DFT results

formula  symmetry  system  functional  mean atomic volume [A^3/atom]  measured
Sr3CdO4  R-3c  -  r2SCAN  17  -
Pb4Bi2O  I4/mmm  -  r2SCAN  29  -
Y2Ti3O9  Pnma  -  r2SCAN  12  -
ordered In0.4Ga0.6P0.8Sb0.2  Cm  -2.4% [010] uniaxial strain  PBEsol  23  -
TaRhRu  P6_3/mmc  -  r2SCAN  15  -
ordered Ba0.5Sr0.5Te  P4/mmm  under 2 GPa pressure  r2SCAN  39  -
double perovskite Cs2AgAuCl6  I4/mmm  +2.4% [001] uniaxial strain  PBEsol  29  unstrained Cs2AgAuCl6 (I4/mmm): volume 29.98 Å³/atom (diffraction)
Ba2Au3Al4Si  P-4m2  -  r2SCAN  22  -
C4H12AgNS5  Cc  -  r2SCAN+rVV10  12  -
Ag3Tl2BiO6  C2/m  +0.8% (100) biaxial strain  r2SCAN  17  -
Dy3GaSn4  P-6  -  r2SCAN  25  -
ordered Hg0.5Zn0.5Se  Cm  under 4 GPa pressure  r2SCAN+SOC  24  -